First-principles data

When NaTl-type NaIn is calculated with r²SCAN, the resistivity at 300 K is 28.4 μΩ cm.
When bcc Na is calculated with PBE, the bulk modulus is 8 GPa. When it is measured, the bulk modulus is 6.4 GPa (298 K).
When trigonal Al6P5N in P31m, No. 157 is calculated with PET-OMAD-S (machine-learned potential), the longitudinal speed of sound in a polycrystal is 7.769 km/s, the transverse speed of sound in a polycrystal is 4.128 km/s and the elastic Debye temperature is 521.0 K.
We ran r²SCAN on trigonal Rb3V5O14 in P31m, No. 157 and found that its volume is 15.8 Å³ per atom. In experiments on Rb3V5O14 (P31m), the volume is 15.78 Å³/atom (293 K, diffraction).
When CdI2-type SnSe2 is calculated with HSE06, the computed band gap is 0.87 eV. When SnSe2 (P-3m1) is measured, the band gap is 1.0 eV.
We ran PBE on orthorhombic Ta5Os2B4 in Immm, No. 71 and found that its density is 15.99 g/cm³, its energy above competing phases is 28 meV/atom, its cohesive energy is 8.13 eV/atom and its states at Fermi level is 0.46 per eV per atom.
When tetragonal KU2O6 in P4/nmm, No. 129 is calculated with r2SCAN+U (remark: the magnetic order is undecided), the largest atomic moment is 0.90 μB, the magnetisation is 0.08 T and the lead of parallel spins over the best other order is -0.1 meV per magnetic atom.
When trigonal In2GaN3 in P-3m1, No. 164 (ε_biax = +3% in the (0001) plane, all other strains zero) is calculated with GFN1-xTB (tight binding), the lowest optical phonon at the zone centre (negative if imaginary) is 59.62 cm⁻¹.
When orthorhombic Ca2(BH4)3Cl in C222_1, No. 20 is calculated with r²SCAN, the density is 1.40 g/cm³, the energy above competing phases is 17 meV/atom and the cohesive energy is 3.47 eV/atom.
We ran r²SCAN on tetragonal Hf2Pd in I4/mmm, No. 139 (at the lattice parameters of Hf2Cu) and found that its density of states within about 0.2 eV of the Fermi level is 0.656 states/eV per atom, its mean Fermi velocity is 4.460 10⁵ m/s, its Drude plasma energy (mean over directions) is 4.827 eV, its Drude plasma energy (in the basal plane) is 4.727 eV, its Drude plasma energy (along c) is 5.020 eV and its resistivity times mean free path, ρλ (mean over directions) is 11.64 10⁻¹⁶ Ω m².
When monoclinic Zr2HS3Cl3 in Cm, No. 8 is calculated with r2SCAN+rVV10, the net moment is 0.00 μB per atom.
We ran r²SCAN on tetragonal BaAg2S2 in I4_1/amd, No. 141 and found that its density is 5.17 g/cm³ and its cohesive energy is 3.81 eV/atom.
We ran WC on hcp Zn in P63/mmc and found that its resistivity times mean free path, ρλ (along c) is 6.847 10⁻¹⁶ Ω m².
When hexagonal Ru3Rh in P-6m2, No. 187 is calculated with MACE-MPA-0 (machine-learned potential), the volume is 13.9 Å³ per atom.
When tetragonal Al3Sb2As in I-4m2, No. 119 is calculated with PBEsol, the elastic constant C13 is 44.39 GPa, the elastic constant C33 is 86.29 GPa, the elastic constant C44 is 39.69 GPa, the Poisson's ratio (Hill average) is 0.274, the Vickers hardness (empirical estimate) is 4.733 GPa and the longitudinal speed of sound in a polycrystal is 4.966 km/s.
When tetragonal CsMnTe2 in I-4m2, No. 119 is calculated with PBE, the volume is 37.9 Å³ per atom.
We ran r²SCAN on orthorhombic Li2MnS2 in Ibam, No. 72 and found that its computed least direct gap is 2.73 eV.
When carbon in a 800 nm film of Ga18In18N36 with a doping density of 4×10^16 cm^-3 is calculated with VASP (PBE+U), the level above the valence edge is 0.7935 eV and the log10 of the dark current is -14.5 A/cm².
When InAlTe2 in I4/mcm is calculated with HSE06+D3, the volume is 28.1 Å³ per atom.
We ran PBEsol on Li2Zn2AsP in P-4m2 (1 + 1 superlattice) (remark: doubtful) and found that its mean electronic relative permittivity is 11.05, its mean lattice thermal conductivity at 300 K is 6.821 W/(m K), its lattice thermal conductivity across the c axis at 300 K is 6.946 W/(m K), its lattice thermal conductivity along the c axis at 300 K is 6.570 W/(m K), its mean lattice thermal conductivity at 300 K with a single isotope of each element is 6.929 W/(m K) and its long-wavelength refractive index (mean over directions) is 3.325.
When tetragonal AlB2N2P in I-4m2, No. 119 is calculated with PET-MAD-S 1.6 (machine-learned potential), the lowest optical phonon at the zone centre (negative if imaginary) is 290.1 cm⁻¹.
We ran r²SCAN on NaGaO2 in R-3m and found that its density is 5.07 g/cm³, its energy above competing phases is 8 meV/atom and its cohesive energy is 4.43 eV/atom. Experimentally, NaGaO2 (β-NaFeO2 type, Pna21) has a density of 3.91 g/cm³.
We ran LDA on trigonal PtS2 in P-3m1, No. 164 (uniaxially strained by +1.6% along [1-100]) and found that its energy relative to the unstrained cell is 2.420 meV/atom and its uniaxial stress, positive in tension is 3.086 GPa.
We ran PBE on Mg3Sb2 in P-3m1 and found that its volume is 26.5 Å³ per atom. Experimentally, Mg3Sb2 (P-3m1) has a volume of 26.18 Å³/atom (diffraction).